crystal	symmetry	system	theory	remark	result	expt.
orthorhombic RhAsS	Pca2_1	at T = 600 K	DFT-r2SCAN	-	κL along a 13 W/m·K; lattice contribution to the b-axis thermal conductivity 12 W/m·K; lattice thermal conductivity along the c axis 14 W/m·K	-
monoclinic Bi6MgO7(PO4)2	C2	-	DFT-r2SCAN	-	Pugh ratio (K/G) 1.92; vl 3.48 km/s; S-wave velocity VS 1.93 km/s; average acoustic velocity 2.15 km/s; Debye temperature θD 263 K; glass limit of κ_lat 0.69 W/m·K	-
K5Pa3Se8	R-3m	-	r2SCAN+rVV10	-	E_above_hull 44 meV/atom; E_coh per atom 4.53 eV per atom; mass density 5.15 g/cm3; formation energy with SOC -1.594 eV per atom	-
brannerite-type ZnV2O6	-	interstitial Zn, growth conditions most conducive to defect formation	r2SCAN with HSE06 band edges	further charges may be stable	midgap formation energy 0.69 eV	-
Sr2ZnF6	P21/c	-	r2SCAN shifted to the HSE06 gap	-	refractive index at 589 nm at 23° to the c axis 1.46; refractive index n at 55° from [100] (λ = 589 nm) 1.47; refractive index at 589 nm for light polarized along b 1.48	-
rhombohedral SrMnF6	R-3m	-	r2SCAN+U	-	Curie–Weiss temperature -1.3 K	-
tetragonal Cs2Pb(NO3)2Cl2	I4_1/amd	-	DFT-r2SCAN	-	frequency ω of the strongest infrared-active mode 1444 1/cm; IR intensity of the most intense mode 2423 km/mol; total intensity of the IR-active modes 4956 km/mol; highest polar LO phonon frequency 1499 1/cm	-
LaNi2P2	I4/mmm	on the lattice of ZrNi2P2	MACE-MPA-0 (machine-learned potential)	-	lowest zone-center optical phonon frequency (negative if imaginary) 159.1 1/cm	-
trigonal KNaSO4	P3m1	holes	HSE06 + spin-orbit coupling	The holes are so heavy that they may hop rather than move in bands, which the calculation assumes	S (300 K, doping 1e+18 cm⁻³) 811 μV/K; S (300 K, doping 1e+19 cm⁻³) 613 μV/K; S (300 K, doping 1e+20 cm⁻³) 414 μV/K; S (300 K, doping 1e+21 cm⁻³) 214 μV/K	-
tetragonal TiTa2Sb	P4_2/mmc	-	SevenNet-0 (machine-learned potential)	-	cell volume per atom 18.4 Å3/atom	-
tetragonal NiAu2Zn3	P4/mmm	-	DFT-PBEsol	-	enthalpy of formation -0.23 eV per atom	-
CsMn2SbBr2	Pnma	-	DFT-r2SCAN	-	cell volume per atom 35.4 Å3/atom	-
orthorhombic YPd2Zn	Pmmn	-	DFT-r2SCAN	-	electric field gradient Vzz at Y 3.05 ×10²¹ V/m²; Y quadrupolar asymmetry parameter ηQ 0.42; electric field gradient Vzz at Pd 4.00 ×10²¹ V/m²; Pd quadrupolar asymmetry parameter ηQ 0.32; Pd quadrupolar coupling constant CQ (absolute value) 63.8 MHz; highest Pd NQR frequency 18.8 MHz	-
tetragonal Y2AsSe	P4/mmm	-	r2SCAN+rVV10	-	mass density 5.75 g/cm3; energy relative to competing phases 9 meV/atom; E_coh per atom 5.61 eV per atom; density of states at the Fermi level 0.30 per eV per atom	-
monoclinic LiLa2US6	P2_1/c	-	DFT-r2SCAN	-	E_above_hull 12 meV/atom; E_coh per atom 5.34 eV per atom; mass density 5.01 g/cm3; formation energy with SOC -2.088 eV per atom	-
orthorhombic Ni8Sn2Sb	Immm	-	DFT-r2SCAN	-	shortest Ni–Ni bond length 2.52 Å; minimum Ni–Sb interatomic distance 2.52 Å; minimum Ni–Sn interatomic distance 2.53 Å	-
Zn4P6N12S	I-43m	-	DFT-r2SCAN	-	√⟨u²⟩ per Cartesian component for Zn at 298 K 0.073 Å; √⟨u²⟩ per Cartesian component for P at 298 K 0.052 Å; √⟨u²⟩ per Cartesian component for N at 298 K 0.066 Å; √⟨u²⟩ per Cartesian component for S at 298 K 0.074 Å	-
orthorhombic AgBiCuO4	Imma	-	DFT-r2SCAN	-	calculated band-gap energy (incl. SOC) 0.00 eV	-
orthorhombic TiFeAl	Pnma	-	DFT-r2SCAN	-	Drude plasma energy ħΩ_p 2.32 eV; r.m.s. Fermi speed 2.55 ×10⁵ m/s; product of resistivity and mean free path 26.7 ×10⁻¹⁶ Ω m²; smallest intraband plasma frequency 2.02 eV; maximum Drude plasma frequency 2.56 eV; electrical resistivity times electron mean free path (ρ·λ) for transport along the best axis 22.8 ×10⁻¹⁶ Ω m²	-
triclinic Na2AgPdF6	P1	-	DFT-r2SCAN	-	electric field gradient Vzz at Ag -5.25 ×10²¹ V/m²; Ag quadrupolar asymmetry parameter ηQ 0.14	-
tetragonal CdP2	-	-	HSE06, with r2SCAN's spin-orbit correction	-	calculated energy gap of the cell's light-absorbing material 2.13 eV	band gap 2.02 eV (single crystal, 293 K)
tetragonal BaCu4TiO(PO4)4	P42_12	-	DFT-r2SCAN	-	net spin moment 0.00 Bohr magnetons per atom	-
rhombohedral K3CeSm3S8	R-3m	-	r2SCAN+rVV10	-	cell volume per atom 28.4 Å3/atom	-
Ga3AsTeSe2	Cm	-	r2SCAN+rVV10	-	cell volume per atom 25.4 Å3/atom	-